Simulation summary

Crystal & Space group & Case & Theory & Remark & Result & observed \\
\hline
KAgZnCl5 & C2/c & - & r2SCAN+rVV10 shifted to the HSE06 gap & - & onset of direct absorption at 10 per μm 1.27 eV; efficiency of an ideal solar cell 0.5 μm thick by direct absorption 28.5 % & - \\
Mn2Fe9Hg3 & P4/mmm & - & r2SCAN & - & density 9.82 g/cm³; energy above competing phases 68 meV/atom; cohesive energy 3.49 eV/atom; states at Fermi level 0.69 per eV per atom & - \\
SrPtGa3 & I4mm & - & r2SCAN & - & energy of formation -0.74 eV per atom & - \\
Sb$_{2}$AsS$_{2}$(20$\bar{1}$) (C2/m) covered by antimony(0001) (R$\bar{3}$m) & - & - & r2SCAN+rVV10 & - & shortest distance across 3.31 Å; interface dipole 0.08 eV & - \\
La$_{2}$AgAu$_{3}$ & Fmmm & - & r2SCAN & - & volume 24.4 Å³ per atom & - \\
ScPt$_{2}$Ag & P4/mmm & - & PET-OMAD-S (machine-learned potential) & - & lowest optical phonon at the zone centre (negative if imaginary) 96.61 cm⁻¹ & - \\
Sc$_{5}$Ni$_{2}$Pt & I4/mcm & - & r2SCAN & - & states at the Fermi level per eV per atom of its element (Sc 3d) 1.24; states at the Fermi level per eV per atom of its element (Ni 3d) 0.43; states at the Fermi level per eV per atom of its element (Pt 5d) 0.16 & - \\
HfIrRh$_{2}$ & P4/mmm & neutral O interstitial, 32-atom cell, from the pure elements & MACE-MPA-0 (machine-learned potential) & - & defect formation energy -0.38 eV & - \\
Gd$_{3}$YO$_{6}$ & R$\bar{3}$ & - & an estimate of Ce³⁺'s light (PBEsol ΔSCF and a learned potential's force constants) & - & estimated Stokes shift of Ce³⁺ 0.19 eV; estimated width of each of Ce³⁺'s two emission bands at 300 K 188 meV & - \\
MnCo & Pm$\bar{3}$m & (100) facet & r2SCAN & - & surface energy 2.32 J/m² & - \\
BaTe2F10 & C2/c & - & r2SCAN+rVV10 and r2SCAN & - & strongest infrared line 418 cm-1; strongest infrared line's intensity 533 km/mol; total infrared intensity 3946 km/mol; highest polar longitudinal frequency 628 cm-1 & - \\
FeAlTiO$_{5}$ & Cmc2$_{1}$ & - & r2SCAN+U and HSE06 & - & static permittivity 15.6 & - \\
Ti$_{3}$MoIr$_{2}$ & P4/mmm & - & r2SCAN & - & states at Fermi level with spin-orbit coupling 0.64 per eV per atom & - \\
4H-CdBr$_{2}$ & - & 2D sheet, 2 layers & rVV10 & - & cleavage energy 0.27 J/m² & - \\
AlZr$_{3}$N$_{2}$ & P6$_{3}$/mmc & - & r2SCAN & - & colour CIELAB (L*) 83; colour CIELAB (a*) 1; colour CIELAB (b*) 8; colour CIELAB (C*) 8 & - \\
MgSe & R3m & - & mBJ & - & hole mass (harmonic mean over directions) 0.772 m_e & - \\
Mg4PtRh & Cmmm & - & SCAN & - & volume 17.0 Å³ per atom & - \\
Ba$_{3}$RhN$_{3}$ & P6$_{3}$/m & - & r2SCAN & - & mean Bader charge (Ba) 1.24 e; mean Bader charge (Rh) 0.44 e; mean Bader charge (N) -1.39 e & - \\
rhodium(110) contact to 1L arsenene & - & - & r2SCAN+rVV10 & the sheet didn't stay whole & unrelaxed work of separation 3.69 J/m²; spacing 1.83 Å; work function of the contact 4.57 eV & - \\
SrZr$_{2}$F$_{11}$ & Ibam & - & HSE06 & - & sizes of the largest moments within atomic spheres (F) 0.17 μB & - \\
Hf$_{2}$CoIrSb$_{2}$ & Pm & - & r2SCAN & - & volume 19.6 Å³ per atom & - \\
YPdGa$_{2}$Al$_{4}$ & P4/mmm & (102) facet, outermost layer Al, subsurface Ga & r2SCAN & - & tensile surface stress averaged over directions 1.3 N/m & - \\
BaFeO3 & Pm-3m & - & PBEsol & - & density 6.83 g/cm³; energy above competing phases 99 meV/atom; states at Fermi level 0.22 per eV per atom & BaFeO3 (perovskite type): density 6.303 g/cm³ (X-ray cell volume) \\
C$_{13}$H$_{15}$NO$_{5}$ & P$\bar{1}$ & - & r2SCAN+rVV10 & - & electrons per atom (filled shells, C 2p) 2.7; band centre from the valence band top (filled shells, C 2p) -5.44 eV; electrons per atom (filled shells, H 1s) 0.6; band centre from the valence band top (filled shells, H 1s) -5.86 eV; electrons per atom (filled shells, O 2p) 4.5; band centre from the valence band top (filled shells, O 2p) -3.88 eV & - \\
MgMnFeTaO$_{6}$ & R3 & - & r2SCAN+U & - & density 6.29 g/cm³; energy above competing phases 30 meV/atom & - \\
Ag$_{2}$HgGeSe$_{2}$S$_{2}$ & C2 & - & r2SCAN+rVV10 & - & bulk over shear modulus 3.16; longitudinal sound speed 3.07 km/s; transverse sound speed 1.45 km/s; mean sound speed 1.63 km/s; Debye temperature 168 K; minimum lattice thermal conductivity 0.40 W/(m K) & - \\
CaRuO$_{3}$ & Pnma & - & r2SCAN & - & volume that the moments add 1.05 %; magnetic deformation 0.29 % & - \\
NaSbP$_{2}$S$_{6}$ & P2$_{1}$ & holes & HSE06+SOC & - & Seebeck coefficient at 900 K (doping 1e+18 per cm³) 774 μV/K; Seebeck coefficient at 900 K (doping 1e+19 per cm³) 576 μV/K; Seebeck coefficient at 900 K (doping 1e+20 per cm³) 379 μV/K; Seebeck coefficient at 900 K (doping 1e+21 per cm³) 189 μV/K & - \\
Al$_{2}$SbAs & P$\bar{4}$m2 & H interstitial & r2SCAN+rVV10 with HSE06 band edges & - & transition level above valence band (+1/-1) 0.56 eV; transition level below conduction band (+1/-1) 0.77 eV & - \\
La$_{2}$CN$_{2}$O$_{2}$ & P$\bar{3}$m1 & - & PBEsol & - & lowest optical phonon at the zone centre (negative if imaginary) 90.53 cm⁻¹; mean electronic relative permittivity 4.302; long-wavelength refractive index (mean over directions) 2.074; birefringence (extraordinary less ordinary index) 0.315 & - \\
MgAgVO$_{4}$ & I$\bar{4}$ & - & PBEsol & - & calculated smallest direct gap 2.087 eV & - \\
PtH$_{2}$Cl$_{6}$ & C2/c & - & r2SCAN+rVV10 & without LO-TO splitting & top optical phonon 2732 cm⁻¹ & - \\